La5Ga2Sn2 (Cmce) by r²SCAN → La 5d contribution to N(EF) in states per eV per La atom 0.52, La 4f contribution to N(EF) in states per eV per La atom 0.082, Ga 4s contribution to N(EF) in states per eV per Ga atom 0.013, Ga 4p contribution to N(EF) in states per eV per Ga atom 0.66, Sn 5s contribution to N(EF) in states per eV per Sn atom 0.011, Sn 5p contribution to N(EF) in states per eV per Sn atom 0.55
AgInGeTe4 (I-4) by r2SCAN+rVV10 → vibrational free energy F_vib at T = 50 K 19 meV per atom, vibrational free energy F_vib at T = 100 K 11 meV per atom, vibrational free energy F_vib at T = 200 K -19 meV per atom, vibrational free energy F_vib at T = 298 K -60 meV per atom, vibrational free energy F_vib at T = 600 K -231 meV per atom, vibrational free energy F_vib at T = 1000 K -518 meV per atom
Ge4SeS3 (P-1), substitutional N on the S site (NS), Wyckoff site 2i, x = 0.21, y = 0.69, z = 0.15 by HSE06 (remark: further charges may be stable) → 0–0 transition energy for electron capture starting from charge state 0 1.45 eV, structural relaxation energy after a defect of charge 0 captures an electron 0.45 eV, mean phonon energy of the q → q − 1 electron-capture transition with q = 0 40 meV, lower bound to the Huang-Rhys S factor for electron capture at a centre in charge state 0 11.3, classical CC-diagram barrier to nonradiative electron trapping by a defect of charge 0 0.55 eV, PL peak position for radiative electron capture by the 0 charge state 1.00 eV
Ba2Ge5N8 (Pmn21) by r²SCAN → n(Ba 5p) per atom summed over filled states 5.9, normalized first moment of the occupied Ba 5p projected density of states about the VBM -11.81 eV, n(Ge 4s) per atom summed over filled states 0.8, normalized first moment of the occupied Ge 4s projected density of states about the VBM -10.24 eV, n(Ge 4p) per atom summed over filled states 1.3, normalized first moment of the occupied Ge 4p projected density of states about the VBM -4.58 eV
TlSmMo2O8 (Pbcn) by r²SCAN (remark: 4f levels left out) → ΔE_hull 0.0 meV per atom, theoretical density 5.71 g/cc, SOC-corrected formation energy -2.425 eV atom⁻¹
Zn2Ge2As3P (C2), substitutional vanadium on the Zn site, at the defect's most favorable μ limit by r2SCAN with HSE06 band edges → defect formation energy at mid-gap 1.62 eV
Ba2VO3F (Pmmn) by r2SCAN+U → hole effective mass along the b axis 2.1 m_0, effective hole mass parallel to a 3.3 m_0
WMoRhPt (Pmmm) by PBEsol → bulk modulus B0 315 GPa
Sr2AlSn3 (Cm) by r²SCAN → elastic stiffness C11 69.9 GPa, elastic stiffness C12 30.9 GPa, elastic stiffness C13 18.2 GPa, elastic stiffness C22 69.7 GPa, elastic stiffness C23 40.1 GPa, elastic stiffness C33 48.6 GPa
grossite (CA2), at 300 kelvin by r²SCAN → heat-carrier mean free path (median) 41 nm, median vg of heat-carrying phonons 3.7 km/s, median τph (heat carriers) 9.0 ps
Sr7CaMn5Ti3O24 (Cm) by r2SCAN+U → a-axis electron effective mass 0.29 m_0, effective electron mass in the b direction 0.31 m_0
Ta14NbRh (Cmmm) by r²SCAN → volume per atom 17.7 Å^3/atom
Ca-Zr-Ir compound CaZrIr4 (F-43m) by r²SCAN → volume-normalized absorption cross section of a small nanosphere in water (400–700 nm) 8.9 μm²/μm³, volume-normalized absorption cross section of a small nanosphere in water (700–1350 nm) 2.9 μm²/μm³
silver magnesium tin sulfide Ag2MgSnS4 (Ama2) by GW (G0W0 from HSE06) → computed band gap 1.64 eV
scandium iron sulfide Sc6FeS2 (P-62m) by r²SCAN → position of the reflectivity dip 430 nm, reflectance at the local minimum of the reflection spectrum 40 %
sodium indium uranium chloride Na2InUCl8 (P2/m) by r2SCAN+U shifted to the HSE06 gap → refractive index at 589 nm for light polarized along b 1.61, principal refractive index at 589 nm (36° from a) 1.73, refractive index at 589 nm at 38° to the c axis 1.80
strontium antimonide Sr2Sb (I4/mmm) by r2SCAN+rVV10 → volume per atom 37.1 Å^3/atom; vs observed: volume = 36.29 Å³/atom (diffraction)
Tl2MoO2S2 (C2/c) by PBEsol → average electron effective mass 1.45 m_0
barium lanthanum europium fluoride Ba3La8EuF32 (P1) by PBE0 → ΔHf -4.28 eV atom⁻¹
cesium strontium vanadium oxide CsSrVO4 (P21/m) by r²SCAN → effective electron mass in the b direction 3.7 m_0, electron m* at 3° relative to [10−1] 4.0 m_0, electron m* at 13° relative to [101] 6.0 m_0
MgTiSiO5 (Cc) by r²SCAN → largest electro-optic tensor element rij 111 pm/V, max. electro-optic FOM (n³r) 995 pm/V, maximum n³r/ε with ε along the applied field 16.8 pm/V
potassium zinc antimonide K4ZnSb2 (R-3m), ε_biax = -2% in the (10-10) plane by HSE06 → computed minimum direct energy gap 1.550 eV, strain energy Es 3.516 meV per atom, average in-plane stress (tensile positive) -0.653 GPa
Sc-Mn-Rh compound Sc4MnRh5 (P4/mmm) by r²SCAN → imaginary part of the interband dielectric function at 3 eV 8.5, imaginary part of the interband dielectric function at 5 eV 13
copper(II) hexafluorotitanate (CuTiF6) (P-1) by r2SCAN+U → Ti NQCC (absolute value) 21.4 MHz, highest-frequency Ti NQR line 4.58 MHz